First-principles data

Q: What does r2SCAN meta-GGA give for SrLaFeRuO6 [P21, monoclinic]?
A: The magnetic moment per atom is 0.00 Bohr magnetons per atom.

Task: estimate the r2SCAN+U+rVV10 result for Cd2MnBr6 [P-31m, trigonal].
Answer: magnetic moment per atom 0.00 Bohr magnetons per atom

Task: estimate the HSE06 hybrid DFT result for Fe5CoNi4 [P4/mmm].
Answer: magnetic moment per atom 1.97 Bohr magnetons per atom

Task: estimate the revPBE result for Th7Rh3 [P63mc].
Answer: magnetic moment per atom 0.00 Bohr magnetons per atom

Task: estimate the r2SCAN+rVV10 result for CaHf2N3 [Immm, orthorhombic].
Answer: magnetic moment per atom 0.00 Bohr magnetons per atom

Task: estimate the r2SCAN meta-GGA result for Ba4AuIn2 [I4/mmm, tetragonal].
Answer: magnetic moment per atom 0.09 Bohr magnetons per atom

Q: What does r2SCAN meta-GGA give for PrCu2Sn2 [P4/nmm, tetragonal] (remark: 4f moments left out)?
A: The magnetic moment per atom is 0.00 Bohr magnetons per atom.

Task: estimate the r2SCAN meta-GGA result for FeCo5 [P-1].
Answer: magnetic moment per atom 2.07 Bohr magnetons per atom

Task: estimate the r2SCAN+U+rVV10 result for LiCuO2 [C2/m, monoclinic].
Answer: magnetic moment per atom 0.00 Bohr magnetons per atom

As measured, MnNi3 (Cu3Au type, Pm-3m) has a saturation moment per atom of 1.1 μB (0 K, ordered state).
Task: estimate the r2SCAN meta-GGA result for MnNi3 [Cmmm, orthorhombic].
Answer: magnetic moment per atom 1.43 Bohr magnetons per atom

Experimentally, MnFeB2 (alloy, Pnma) has a saturation moment per atom of 0.6816 μB (magnetometry).
Task: estimate the r2SCAN meta-GGA result for MnFeB2 [Pmc21, orthorhombic].
Answer: magnetic moment per atom 1.09 Bohr magnetons per atom

Q: What does GGA-PBEsol give for Pt2CoNi3Cu6 [Cm, monoclinic]?
A: The magnetic moment per atom is 0.20 Bohr magnetons per atom.

Q: What does r2SCAN+U give for Tl2PbPu3O12 [P-1, triclinic]?
A: The magnetic moment per atom is 0.11 Bohr magnetons per atom.

Q: What does r2SCAN meta-GGA give for MgScTiS4 [Imma, orthorhombic] (remark: the magnetic order is undecided)?
A: The magnetic moment per atom is 0.14 Bohr magnetons per atom.

Task: estimate the r2SCAN+rVV10 result for AuScTe3 [P-1].
Answer: magnetic moment per atom 0.00 Bohr magnetons per atom

Q: What does r2SCAN meta-GGA give for La2ZnIn [Pmm2, orthorhombic]?
A: The magnetic moment per atom is 0.00 Bohr magnetons per atom.

Task: estimate the GGA-PBEsol result for NaCl-type AmP.
Answer: magnetic moment per atom 3.00 Bohr magnetons per atom

Q: What does r2SCAN meta-GGA give for Ga2AlP3 [P3m1, trigonal]?
A: The magnetic moment per atom is 0.00 Bohr magnetons per atom.

Q: What does r2SCAN meta-GGA give for TaMoFe4GaGe [P4/mmm, tetragonal]?
A: The magnetic moment per atom is 0.00 Bohr magnetons per atom.

Task: estimate the HSE06 hybrid DFT result for ordered In0.5Ga0.5N [Pmc21, orthorhombic].
Answer: magnetic moment per atom 0.00 Bohr magnetons per atom

Q: What does PBEsol+U+SOC give for Cs2KCuF6 [Fm-3m] (-2.4% biaxial strain in the (111) plane)?
A: The magnetic moment per atom is 0.20 Bohr magnetons per atom.

Q: What does HSEsol give for AgIn8Al7O24 [P-6m2, hexagonal]?
A: The magnetic moment per atom is 0.00 Bohr magnetons per atom.

Task: estimate the r2SCAN meta-GGA result for Y2IrSi2 [C2/m, monoclinic].
Answer: magnetic moment per atom 0.12 Bohr magnetons per atom

Q: What does HSE06+D3 give for ZnSnN2 [P3m1, trigonal]?
A: The magnetic moment per atom is 0.00 Bohr magnetons per atom.

Experimentally, CoFe (Pm-3m) has a saturation moment per atom of 2.5 μB (0 K).
Task: estimate the WC result for B2 CoFe [Pm-3m].
Answer: magnetic moment per atom 2.23 Bohr magnetons per atom

Q: What does r2SCAN meta-GGA give for Ba7Bi3O2 [I4/mmm, tetragonal]?
A: The magnetic moment per atom is 0.00 Bohr magnetons per atom.

Q: What does HSE06 hybrid DFT give for Mn4Rh4CoIr3Si4 [P-43m, cubic]?
A: The magnetic moment per atom is 1.26 Bohr magnetons per atom.

Task: estimate the r2SCAN+U result for Mn2PtO6 [P321, trigonal].
Answer: magnetic moment per atom 0.00 Bohr magnetons per atom

Q: What does GGA-PBEsol give for MgHg2MnTe4 [P-4m2, tetragonal] (remark: not the ground state)?
A: The magnetic moment per atom is 0.62 Bohr magnetons per atom.

Q: What does HSE06 hybrid DFT give for La2HfO5 [Pnma, orthorhombic]?
A: The magnetic moment per atom is 0.00 Bohr magnetons per atom.

Task: estimate the r2SCAN meta-GGA result for Na3Ce2HfS6 [C2/m].
Answer: magnetic moment per atom 0.00 Bohr magnetons per atom

Q: What does GGA-PBEsol give for Co2PtNi3 [P3m1]?
A: The magnetic moment per atom is 0.95 Bohr magnetons per atom.